[PET-OMAD-S (machine-learned potential)] (001)-oriented lithium oxide surface in P42/mnm, 13.8-Å-thick slab: γ_surf = 1.24 J/m^2
[r²SCAN] a-HfO2 covered by OsSr (remark: a learned potential made the glass): work function Φ of the detached electrode = 2.615 eV, unrelaxed work of adhesion = 2.353 J/m^2
[r²SCAN] Ca2Ni4RhAs3 in P-4m2: ⟨V_Bader⟩(Ca) = 12.7 Å³, ⟨V_Bader⟩(Ni) = 13.7 Å³, ⟨V_Bader⟩(Rh) = 18.8 Å³, ⟨V_Bader⟩(As) = 20.1 Å³
[r²SCAN] MgTaPd14 in P4/mmm: Fermi-level DOS projected onto Ta 5d orbitals (per eV per Ta atom) = 0.42, Fermi-level DOS projected onto Pd 4d orbitals (per eV per Pd atom) = 0.78
[r2SCAN+rVV10] Ac3ONSe2 in C2/m: modulus of the nitrogen nuclear quadrupole coupling e²Qq/h = 0.499 MHz, position of the highest-frequency peak in the nitrogen NQR spectrum = 0.393 MHz
[HSE06] Li3IBr2 in Imm2: calculated bandgap energy = 5.31 eV
[r2SCAN+rVV10 with HSE06 band edges] Ba3S4I2 in C2/c, point defect V_S, Wyckoff site 8f, x = 0.2, y = 0.29, z = 0.4, chemical potentials fixed by the decomposition phases (remark: further charges may be stable): formation energy for EF in the middle of the band gap = 0.92 eV
[r2SCAN+rVV10] 3R-MoSe2 in R3m: average linear thermal expansion coefficient at 100 K = 5.6 ×10⁻⁶ K⁻¹, average linear thermal expansion coefficient at 200 K = 7.5 ×10⁻⁶ K⁻¹, average linear thermal expansion coefficient at 300 K = 8.0 ×10⁻⁶ K⁻¹, average linear thermal expansion coefficient at 400 K = 8.3 ×10⁻⁶ K⁻¹, average linear thermal expansion coefficient at 500 K = 8.4 ×10⁻⁶ K⁻¹, average linear thermal expansion coefficient at 700 K = 8.5 ×10⁻⁶ K⁻¹ [expt.: MoSe2 (P63/mmc): linear thermal expansion coefficient 7.2 10⁻⁶/K (in the basal plane, 293 to 1073 K, X-ray diffraction)]
[r2SCAN with HSE06 band edges] Ga7BN8 in Cm, point defect B_N, 4b (0.08, 0.28, 0.53) (remark: further charges may be stable): E_ZPL (hole capture, initial charge -1) = 1.70 eV, lattice relaxation energy for hole capture by the -1 charge state = 0.43 eV, mean phonon energy ħω for hole capture at q = -1 = 63 meV, HR factor S, lower limit (h⁺ capture, charge state -1) = 6.9, classical energy barrier for hole capture by multiphonon emission at charge -1 = 0.93 eV, emission maximum assuming radiative hole capture by a center of charge -1 = 1.27 eV
[r2SCAN+U] (1-13)-oriented FeCrF5 surface in P-1, outermost layer F, subsurface FeCrF3, from the bulk band edges: conduction band minimum below the vacuum level = 3.86 eV
[r2SCAN+SOC] AgZn2GaTe4 in I-42m, holes in the valence band: highest power factor normalised by the relaxation time at 300 K = 5.6 ×10¹⁰ W/(m K² s), highest power factor normalised by the relaxation time at 600 K = 17 ×10¹⁰ W/(m K² s), highest power factor normalised by the relaxation time at 900 K = 32 ×10¹⁰ W/(m K² s)
[DD-r2SCANH with spin-orbit coupling] Cu2BeSiSe2S2 in Pc: calculated bandgap energy = 3.06 eV
[r2SCAN+rVV10] (102)-oriented Sc2SbS surface in Pnma: γ_surf = 1.12 J/m^2
[r2SCAN+rVV10] La4TeSeS2 in P2/m: reflection dip wavelength λ_dip = 480 nm, reflectance at the dip = 15 %
[r²SCAN] Ti5CuSn3 in P63/mcm, Sn-119 Mossbauer data: isomer shift (IS) at the Sn site relative to CaSnO3 or SnO2 = 1.69 mm/s, quadrupolar splitting for Sn = -0.79 mm/s, Vzz at the Sn nucleus = 8.51 ×10²¹ V/m², EFG asymmetry (Sn) = 0.85
[HSE06] AcLaTl2Te3Se in C2/m: cell volume per atom = 38.2 Å³/atom
[r2SCAN+rVV10 with HSE06 band edges] Cu2CdGeTeSe3 in Cm, interstitial H, in the growth that favours it most: formation energy for EF in the middle of the band gap = 1.62 eV
[r²SCAN] SrPt3Ge in P4/nmm: spectral width of the hyperbolic regime = 0.00 eV, ⟨ε2^inter⟩ (800–2500 nm) = 36
[r²SCAN] CaMg3Ga2 in Immm: shear modulus = 32.9 GPa, modulus of elasticity in tension = 79.5 GPa, Poisson's ratio ν = 0.21, mass density = 3.11 g cm⁻³, modulus of hydrostatic compression = 45.1 GPa, elastic anisotropy (universal index) = 0.24
[r2SCAN+rVV10] Cu (001) deposited on monoclinic tungsten trioxide-type WO3 (−101): interfacial separation = 1.48 angstrom
[HSE06] In2(CN2)3 in R-3c, point defect P_N (remark: further charges may be stable): (4+/2+) CTL above the VBM = 1.00 eV, (4+/2+) CTL below the CBM = 2.37 eV, (2+/0) CTL above the VBM = 1.03 eV, (2+/0) CTL below the CBM = 2.34 eV
[r2SCAN+rVV10] RbK2Np3S8 in Cm: b-axis electron effective mass = 1.9 m₀, electron effective mass along the a axis = 5.0 m₀
[r²SCAN] Mn3Co4Si in I4/mmm: K0 = 220 GPa
[r²SCAN] Sr2BiO4 in Pbam: ⟨q_Bader⟩(Sr) = 1.58 e, ⟨q_Bader⟩(Bi) = 2.11 e, ⟨q_Bader⟩(O) = -1.32 e
[r2SCAN+U] CaMoF5 in C2/c: modulus of the molybdenum nuclear quadrupole coupling e²Qq/h = 4.60 MHz, position of the highest-frequency peak in the molybdenum NQR spectrum = 1.23 MHz
[r²SCAN] Mg2TiCo5B2 in P4/mbm: Vzz at the Mg nucleus = 0.40 ×10²¹ V/m², EFG asymmetry (Mg) = 0.47, modulus of the magnesium nuclear quadrupole coupling e²Qq/h = 1.94 MHz, position of the highest-frequency peak in the magnesium NQR spectrum = 0.561 MHz, Vzz at the Ti nucleus = -2.01 ×10²¹ V/m², EFG asymmetry (Ti) = 0.00
[SevenNet-l3i5 (machine-learned potential)] LaZnAuAg in R3m: cell volume per atom = 22.6 Å³/atom
[r²SCAN] CuAs2O6 in C2/c: cell volume per atom = 12.8 Å³/atom
[r2SCAN with the coupling to phonons] CaTaN2 in R-3m: linear specific heat coefficient at the r2SCAN level = 6.35 mJ/(mol K²)
[r²SCAN] ZrTi3Ru2 in P4/mmm (remark: metallic, and in good metals electrons carry most of the heat): Pugh's ductility index (B/G) = 1.91, longitudinal sound velocity vL = 6.02 km/s, sound velocity vT (shear mode) = 3.34 km/s, mean sound speed = 3.72 km/s, Debye temperature (ΘD) = 438 K, amorphous limit of the lattice thermal conductivity = 1.1 W/mK
[r2SCAN+rVV10] F-43m AlAs(110) on P-4m2 AlInP2(112) [zincblende (110)]: interfacial work of separation = 2.00 J/m^2, shortest cross-interface distance d_min = 2.36 angstrom, interface dipole = 0.06 eV
[r2SCAN+rVV10 with HSE06 band edges] HfRu (110)/BiFeO3 (11-20) Schottky contact (remark: this method failed a lab check: a barrier's change between two metals on one substrate): electron Schottky barrier = 1.18 eV, hole Schottky barrier = 2.20 eV